Experimental results

MoB2 (AlB2 type, P6/mmm, 3 atoms per cell, high-temperature form) | lab-measured | unit-cell volume 25.08 Å³, or 8.36 Å³ per atom
KCa10P7O28 (R3c, hexagonal axes, 276 atoms per cell, 295 K, diffraction) | lab-measured | unit-cell volume 3531 Å³, or 12.79 Å³ per atom
MnPdTe (C1b, F-43m, 12 atoms per cell, neutron powder diffraction) | lab-measured | unit-cell volume 245.4 Å³, or 20.45 Å³ per atom
CoTe2 (CdI2 type, P-3m1, Z = 1) | lab-measured | unit-cell volume 67 Å³, or 22.33 Å³ per atom
SiC (β, cubic, F-43m, 8 atoms per cell) | lab-measured | unit-cell volume 82.43 Å³, or 10.30 Å³ per atom